Computed values

When Ir1 Nb1 (P4/mmm) is calculated with LDA, the lowest zone-center optical phonon frequency (negative if imaginary) is 153.3 cm⁻¹.
When BaMg2(AsO4)2 (R-3) is calculated with r2SCAN, the Ba phonon band center is 76 cm⁻¹, the Mg phonon band center is 339 cm⁻¹, the As phonon band center is 335 cm⁻¹ and the O phonon band center is 467 cm⁻¹.
When In3 Ni7 (C2/m) is calculated with PBEsol, the Debye temperature (elastic) is 362.7 K.
We ran r2SCAN+rVV10 on Fe2 Ru1 Se3 Te3 (Pmn21) and found that its net magnetization is 0.00 μ_B/atom.
We ran r2SCAN+rVV10 with HSE06 band edges on the Pnma CuSbS2(001)/R-3m RbLuSe2(10-14) heterojunction and found that its E_v(film) - E_v(substrate) is -0.72 eV and its E_c(film) - E_c(substrate) is -1.73 eV.
When Er1 Pm2 Rb3 S6 (C2/m) is calculated with HSE06 (remark: 4f levels left out), the calculated band-gap energy is 3.15 eV.
We ran r2SCAN+U on SrNiO2 (Pmmn) and found that its cell volume per atom is 13.2 Å3/atom. When SrNiO2 (Cmcm) is measured, the volume is 14.34 Å³/atom (diffraction).
When a defect pair of S on the O site and an interstitial F atom in monoclinic HfO2 (P21/c) is calculated with PBE0 (remark: S_O–F_i(+3) can rearrange into a lower defect; S_O–F_i can rearrange into a lower defect; the host may rearrange around S_O–F_i(+3)), the trap level E_t − E_v (+2/+3) is 1.89 eV.
When Mn2 Pd3 (I4/mmm) is calculated with r2SCAN (remark: not the ground state), the lattice constant a is 3.064 angstrom, the cell parameter along the c axis is 16.01 angstrom, the D_calc is 9.482 g/cm3, the ⟨d_NN⟩ is 2.642 angstrom and the shortest interatomic contact is 2.626 angstrom.
We ran HSEsol on Al2 Mg1 O6 Zr1 (P-3m1) and found that its calculated band-gap energy is 3.15 eV.
We ran GW (G0W0@r2SCAN) on Cu2 Mn3 O8 (C2/m) and found that its renormalisation factor Z at the valence-band maximum is 0.66 and its renormalisation factor Z at the conduction-band minimum is 0.65.
When Au1 Ba2 Cu1 N1 (P4/mmm) is calculated with r2SCAN+rVV10, the orbital-resolved DOS at E_F for Ba 5d (eV⁻¹ per Ba atom) is 0.72, the orbital-resolved DOS at E_F for Cu 3d (eV⁻¹ per Cu atom) is 0.28, the orbital-resolved DOS at E_F for Au 5d (eV⁻¹ per Au atom) is 0.033 and the orbital-resolved DOS at E_F for N 2p (eV⁻¹ per N atom) is 0.60.
When Au1 C2 Sn1 Ti4 (P-6m2) is calculated with r2SCAN, the ΔH_f is -0.77 eV/atom.
We ran r2SCAN+rVV10 with HSE06 band edges on Ni on the Bi site in Bi2 O4 Sr1 (C2/m) (site 4i at 0.42 0 0.73) (remark: further charges may be stable) and found that its zero-phonon line for hole capture in charge state -1 is 2.05 eV, its relaxation energy for hole capture in charge state -1 is 0.94 eV, its mean phonon energy of the q → q + 1 hole-capture transition with q = -1 is 49 meV, its S (Huang–Rhys, lower bound) for h⁺ capture at q = -1 is 19.0 and its luminescence band maximum for radiative capture of a hole by the defect with charge -1 is 1.11 eV.
We ran r2SCAN on Al1 N1 Nd2 O3 (I4mm) and found that its static dielectric constant κ is 27.4.
We ran r2SCAN + SOC on MnSbO4 (Cmmm) and found that its Mn orbital moment for magnetization along [0.02 1 0] is -0.025 μB.